[PBEsol] NiGe, (10-10) film, about 10 Å thick, with Ru for the outermost Ni: average distance from each atom to its closest neighbor = 2.412 angstrom, thickness d from the bottommost to the topmost atom = 8.731 angstrom, nearest-neighbor distance between a substituted site and the rest of the film = 2.382 angstrom
[r²SCAN with spin–orbit coupling] Sr2Sc2O5 (strontium scandium oxide) (P4/mmm): energy separation of the spin-split valence bands = 0.00 meV, valence-band spin-splitting strength α_v = 0.00 eV Å, conduction-band spin splitting = 0.00 meV, conduction-band spin-splitting coefficient α = 0.00 eV Å
[r2SCAN] ScAu3 intermetallic (Pmmn): reflectance (λ = 450 nm) = 39 %, reflectance (λ = 550 nm) = 50 %, reflectance (λ = 633 nm) = 56 %, reflectance (λ = 650 nm) = 56 %
[MACE-MPA-0 (machine-learned potential)] Cu3C (copper carbide) (P6322): bulk modulus B = 125 GPa
[MACE-MPA-0 (machine-learned potential)] TaBiO5 (tantalum bismuth oxide) (P4/n): lowest ω_opt(Γ) (< 0 if imaginary) = -38.00 cm^-1
[r²SCAN+rVV10 with HSE06 band edges] Cd5TeS4 (I-4m2), Cr on Cd's site, site 2a at 0 0 0, in the growth that favours it most: formation energy (charge +2, Fermi level at VBM) = 0.81 eV, formation energy (charge +1, Fermi level at VBM) = 0.52 eV, formation energy (charge 0, Fermi level at VBM) = 0.93 eV, formation energy (charge -1, Fermi level at VBM) = 2.70 eV
[PBEsol] Ta4ZnC2P (P-6m2): heat of formation = -0.64 eV per atom
[r2SCAN] Ca4OCl6 (P63mc): O 2p orbital occupancy per atom = 5.4, mean energy of the filled oxygen 2p states measured from the valence band edge = -0.31 eV, Cl 3p orbital occupancy per atom = 5.8, mean energy of the filled chlorine 3p states measured from the valence band edge = -1.74 eV
[r²SCAN+rVV10] MgHgZn2S4 (magnesium mercury zinc sulfide) (I-42m): heat of formation = -0.93 eV per atom
[HSE06] amorphous Al46Si45Ti9 oxide (remark: a learned potential made the glass): calculated band gap including tail states = 4.422 eV
[r²SCAN+rVV10] rhombohedral Bi(0001)/fcc Au(111) interface: W_sep = 1.08 J m-2, closest atomic contact across the interface = 2.79 angstrom, contact potential difference = -1.28 eV
[PET-OMAD-S (machine-learned potential)] BaCaAs2 (barium calcium arsenide) (P-6m2): modulus of rigidity (Hill average) = 22.50 GPa, VRH Young's modulus = 56.81 GPa, elastic stiffness constant C11 = 67.67 GPa, elastic stiffness constant C12 = 29.44 GPa, elastic stiffness constant C13 = 24.37 GPa, elastic stiffness constant C33 = 67.57 GPa
[HSE06] InOAt (Pmmn): calculated smallest valence-to-conduction band separation at the same k-point = 1.35 eV, calculated band gap in the presence of spin-orbit coupling = 0.41 eV, calculated minimum vertical band gap in the presence of SOC = 0.56 eV
[revTPSS] C4H12Br6O4Ta2 (P-1), -4.5% equibiaxial strain in (001): calculated bandgap = 2.63 eV
[LDA] BiRhBr6 (bismuth rhodium bromide) (C2): lowest ω_opt(Γ) (< 0 if imaginary) = -25.88 cm^-1
[MS0] ScHBr2 (P63/mmc): electron effective mass = 1.73 m_0
[r²SCAN+rVV10] RbSeS4 (P-1): calculated smallest valence-to-conduction band separation at the same k-point = 1.16 eV
[r²SCAN0] rock-salt NaF (Fm-3m), on the r2SCAN structure: calculated smallest valence-to-conduction band separation at the same k-point = 9.92 eV [experiment: band gap = 11.5 eV]
[r²SCAN+rVV10 shifted to the HSE06 gap] Li3LaY2Te6 (lithium lanthanum yttrium telluride) (C2/m): calculated absorption onset relative to the band gap = 1.12 eV, photon energy hν at the 10 per micron onset of direct absorption = 2.83 eV, direct absorption coefficient at 589 nm = 0.00 per μm, theoretical maximum power conversion efficiency of a 0.5 μm thick solar cell from direct absorption = 5.8 %
[r²SCAN+rVV10] Bi(HF)(BF4)2F (P21/m): electron effective mass = 3.20 m_0
[HSE06+D3] WSeS (Imm2): energy relative to the C2/m ordering with 65% unlike pairs = 0.327 meV atom⁻¹
[r²SCAN+rVV10 with HSE06 band edges] cubic AlP(110) deposited on cubic Ca3SnO(110): valence band offset (film relative to the substrate) = -2.38 eV, conduction band offset (film relative to the substrate) = -0.36 eV
[r²SCAN+rVV10] Eu4OBr6 (P63mc), temp. 300 K: 50% thermal conductivity accumulation frequency at 100 nm grain size = 26 cm^-1, 90% thermal conductivity accumulation frequency at 100 nm grain size = 104 cm^-1
[r²SCAN+U] Mo2O3 (Pbca): heat of formation = -1.92 eV per atom